Computed values

BaMg4In2 [R-3m]
functional: DFT (r2SCAN)
quadrupole coupling size (In): 30.5 MHz
highest NQR line (In): 5.09 MHz

CaSnO3 [Pnma], N on O's site, site 8d at 0.2 0.55 0.7
functional: r2SCAN with HSE06 band edges
transition level above valence band (0/-1): 2.62 eV
transition level below conduction band (0/-1): 1.57 eV

CoLa3Ge [P21/m]
functional: DFT (r2SCAN)
interband ε2 (0.5 eV): 48
interband ε2 (0.75 eV): 28
interband ε2 (1 eV): 30
interband ε2 (1.25 eV): 26
interband ε2 (1.5 eV): 22
interband ε2 (2 eV): 21

CO2 [Pna21]
functional: DFT (r2SCAN)
volume: 7.5 Å³/atom
experiment: CO2 (Pa-3): volume = 14.82 Å³/atom (150 K, diffraction)

PdNiFrF5 [Imma]
functional: r2SCAN+U
distance to the next valence band of its spin: 0.72 eV

ZnNi9Fe2 [P4/mmm]
functional: DFT (r2SCAN)
mean Bader charge (Fe): 0.52 e
mean Bader charge (Ni): -0.15 e
mean Bader charge (Zn): 0.31 e

Ba2Sc2B4O11 [C2/c], O vacancy, 8f (0.01, 0.22, 1.0), growth conditions giving the lowest defect formation energy
functional: r2SCAN with HSE06 band edges
remark: further charges may be stable
formation energy with Fermi level at valence band top (charge +2): -4.87 eV
formation energy with Fermi level at valence band top (charge +1): -1.13 eV
formation energy with Fermi level at valence band top (charge 0): 2.18 eV
formation energy with Fermi level at valence band top (charge -1): 7.63 eV

K2CuF4 [Cmce]
functional: DFT (r2SCAN)
rms displacement along one axis at 298 K (K): 0.133 Å
rms displacement along one axis at 298 K (Cu): 0.095 Å
rms displacement along one axis at 298 K (F): 0.141 Å

NbInSrBaO6 [F-43m]
functional: DFT (r2SCAN)
shear modulus: 82.4 GPa
Young's modulus: 211 GPa
Poisson ratio: 0.28
density: 6.27 g/cm³
hydrostatic bulk modulus: 159 GPa
universal anisotropy index: 0.07

amorphous Ge38Ga29Se33
functional: r2SCAN+rVV10
remark: a learned potential made the glass; its conductivities tend to be high
Cahill-Pohl minimum thermal conductivity at 300 K: 0.53 W/(m K)
Cahill-Pohl minimum thermal conductivity at high temperature: 0.56 W/(m K)
longitudinal speed of sound: 3.89 km/s
transverse speed of sound: 2.25 km/s

Nb2TaSc3C6 [C2/m]
functional: DFT (r2SCAN)
field gradient Vzz (Ta): -8.24 ×10²¹ V/m²
field gradient's asymmetry (Ta): 0.02
quadrupole coupling size (Ta): 631 MHz
highest NQR line (Ta): 135 MHz
field gradient Vzz (Nb): -3.25 ×10²¹ V/m²
field gradient's asymmetry (Nb): 0.03

Sn5Au7 [P-1]
functional: DFT (r2SCAN)
states at the Fermi level: 0.36 per eV per atom

Hg3BeTe4 [I-42m]
functional: derived from HSE06, and from the study of doping limits (r2SCAN+rVV10, against HSE06's band edges)
span between the two doping limits: 1.33 eV

Ti5Si2O [P21/m]
functional: DFT (r2SCAN)
remark: the magnetic order is undecided
largest atomic moment: 0.27 μB
magnetisation: 0.00 T
size of the spin polarisation at Fermi level: 0.00 %
lead of parallel spins over the best other order: -4 meV per magnetic atom

Ta5HfB4 [P4/m]
functional: DFT (r2SCAN)
volume: 12.8 Å³/atom

ilmenite CdSnO3 [R-3], at 300 K
functional: DFT (r2SCAN)
lattice thermal conductivity (a): 9.4 W/(m K)
lattice thermal conductivity (b): 9.4 W/(m K)
lattice thermal conductivity (c): 6.4 W/(m K)